Calculated properties

PET-MAD-S 1.6+D3(BJ) (machine-learned potential) predicts that Ca4Au2AsP (space group P2/m) has an E_f of -1.03 eV atom⁻¹. GGA-PBEsol gives Pd3Au7 (space group C2/m) an E_f of -0.09 eV atom⁻¹. SevenNet-0 (machine-learned potential) predicts that URh2Ge2 (space group I4/mmm) has an E_f of -0.56 eV atom⁻¹. r2SCAN+SOC predicts that FrK2AgAu2Sb2 (space group C2/m) (remark: doubtful: it includes the strain energy of another functional's geometry) has an E_f of -0.52 eV atom⁻¹. LDA predicts that Cs2InCrI2Cl4 (space group I4/mmm) (remark: doubtful: it includes the strain energy of another functional's geometry) has an E_f of -1.46 eV atom⁻¹. r²SCAN predicts that Sc4O3N (space group Pm-3m) has an E_f of -2.93 eV atom⁻¹. r2SCAN+rVV10 predicts that Ca8Sb5Br (space group I-4) has an E_f of -1.36 eV atom⁻¹. r2SCAN+U gives Mn7FeO10Cl3 (space group Fm-3m) an E_f of -1.91 eV atom⁻¹. r²SCAN gives FeCoAu2 (space group P4/nmm) an E_f of 0.03 eV atom⁻¹. MS2 predicts that Pb4(BO3)2(SO4) (space group P2_1/c) has an E_f of -1.64 eV atom⁻¹. GGA-PBE gives rhombohedral antimony(III) telluride (space group R-3m) an E_f of -0.13 eV atom⁻¹. In experiments on it, the formation enthalpy is -59.05 kJ/mol (powder, 298 K, EMF with glycerol electrolyte). r²SCAN predicts that scandium dioxide (space group C2/m) has an E_f of -3.14 eV atom⁻¹. PET-OMat-S (machine-learned potential) gives a 2D sheet of TaMo4Se10 (space group P1) (1-layer slab) (remark: doubtful: it includes the strain energy of another functional's geometry) an E_f of -0.71 eV atom⁻¹. r²SCAN gives Mo2Ni9Zn (space group P4/mmm) an E_f of -0.02 eV atom⁻¹. vdW-DF2 predicts that Sb3AsSe6 (space group P2_1/m) (remark: doubtful: it includes the strain energy of another functional's geometry) has an E_f of -0.08 eV atom⁻¹. r²SCAN predicts that Ba3Mg2Zn4 (space group C2/m) has an E_f of -0.16 eV atom⁻¹.